BaMg2Sb2 (P-3m1) by r2SCAN => CBM effective mass 0.34 m₀
cubic boron arsenide, 6 GPa by PBE => shear modulus (VRH average) 132.9 GPa, Hill-averaged Young's modulus 310.7 GPa, elastic stiffness coefficient c11 295.8 GPa, elastic stiffness coefficient c12 86.57 GPa, elastic stiffness coefficient c44 156.0 GPa [experiment: BAs (F-43m) at ambient pressure: C44 = 173 GPa (single crystal, 295 K, picosecond interferometry); BAs (cubic, F-43m) at ambient pressure: Young's modulus = 388 GPa (single crystal), C12 = 79.5 GPa (single crystal, 298 K); BAs (zinc blende, F-43m) at ambient pressure: C11 = 285 GPa (single crystal, surface acoustic waves and picosecond ultrasonics); BAs (zincblende, F-43m) at ambient pressure: shear modulus = 128 GPa (single crystal, averaged)]
ordered InSb0.75As0.25 (P-43m, no. 215) by PBE+D3(BJ) => excess enthalpy over a mechanical mixture of F-43m InAs and F-43m InSb 14.88 meV/atom
copper, -0.75% isotropic strain within the (001) plane by PBEsol => intrinsic resistivity at 300 K 1.6 μΩ-cm [experiment: unstrained Cu (fcc, Fm-3m): resistivity = 1.7 μΩ cm (bulk)]
Al2GaP3 (P3m1, no. 156) by PBE+D3(BJ) => shear modulus (VRH average) 50.13 GPa, Hill-averaged Young's modulus 125.9 GPa, elastic stiffness coefficient c11 162.8 GPa, elastic stiffness coefficient c12 51.91 GPa, elastic stiffness coefficient c13 43.63 GPa
Cu3La4MoO12 (R3m, no. 160) by r2SCAN => calculated smallest valence-to-conduction band separation at the same k-point 1.10 eV
CuAu-I ordered In0.5Ga0.5As by LDA => average volume per atom 24.6 Å3/atom
BaIn2Pb2 (I4/mmm, no. 139) by r2SCAN => average volume per atom 33.3 Å3/atom
F4InNa (I4_1/amd, no. 141) by r2SCAN => ρ 4.95 g/cm³, decomposition energy ΔE_d (compound minus competing phases) 6 meV/atom, cohesive energy 4.05 eV/atom
MoTi3 (Fm-3m, no. 225) by PBE => ΔH_f 0.01 eV/atom
SrYCuCoO5 (P4mm) by r2SCAN => maximum local moment m_max 2.57 μ_B, magnetization 0.00 T, lowest energy among non-FM spin configurations, referenced to FM -191 meV per magnetic atom
Cl2TeTh (Cmc2_1, no. 36) by HSE06 => calculated band gap 2.40 eV